Simulation summary

crystal, space group, case, experiment, theory, remark, enthalpy of formation [eV atom⁻¹]
Zr3Ni3Sb4, I-43d, no spin, -, r²SCAN, -, -0.72
Hg2Zn3S4Se, "R3m, no. 160", -, -, r²SCAN, -, -0.64
Ba2ZnSbO6, "R-3m, no. 166", -, -, r²SCAN, -, -2.14
TlSbO3, "P6322, no. 182", -, -, r²SCAN+rVV10, -, -1.43
cadmium tin zinc telluride (CdSnZn2Te4), "I-4, no. 82", -, -, r²SCAN, -, -0.37
La2Ni3IrSi4, P4mm, -, -, r²SCAN, -, -0.83
MgAl2GeO6, "C2/c, no. 15", -, -, r²SCAN, -, -2.71
hexagonal tungsten trioxide, "P63/mcm, no. 193", -, "WO3 (P21/c): formation enthalpy = -200.84 kcal/mol, or -2.1773 eV/atom (298 K)", r²SCAN, -, -2.30
zirconium ruthenium zinc boride (Zr2Ru5ZnB2), "P4/mbm, no. 127", -, -, r²SCAN, -, -0.57
InGa7Te2Se6, "P3m1, no. 156", -, -, DFT-LDA, doubtful: it includes the strain energy of another functional's geometry, -0.43
tetragonal Ru2Ge3, -, -, -, HSE, -, -0.49
Zr-Sn compound Zr2Sn, "Pnma, no. 62", -, -, DFT-LDA, -, -0.56
dititanium nitride, "P-3m1, no. 164", -, Ti2N (P42/mnm): formation enthalpy = -397.4 kJ/mol (handbook value quoted as experimental), PET-OMat-S (machine-learned potential), -, -1.32
barium molybdenum fluoride (BaMo2F8), "Immm, no. 71", -, -, r²SCAN+U, -, -3.15
CuGeAsSe, "R3m, no. 160", -, -, r²SCAN+rVV10, -, -0.18
Ni-Co-Sn compound NiCo2Sn2, "P3m1, no. 156", -, -, OFR2, -, 0.00
aluminum silicide (Al3Si), "Pm-3m, no. 221", -, -, PBEsol+D3(BJ), -, 0.04
NbFe0.75Rh0.25P, Pnma, random alloy, -, r²SCAN, -, -0.82
Sr2LaO3F, "P4/nmm, no. 129", -, -, HSE, -, -3.10
La5AsS4, "I4/mmm, no. 139", -, -, r²SCAN, -, -2.32
mercury scandium oxide (HgSc2O4), "C2/m, no. 12", -, -, r²SCANh, -, -2.80
sodium lithium technetium oxide (NaLiTcO4), "Cmcm, no. 63", -, -, r²SCAN, -, -1.82
NaCNS, "Pnma, no. 62", -, formation enthalpy = -0.433 eV/atom (298 K), PET-MAD-S 1.6 (machine-learned potential), -, -0.50
ilmenite NiTiO3, R-3, -, formation enthalpy = -1202.4 kJ/mol (298 K), r²SCAN+U, -, -2.48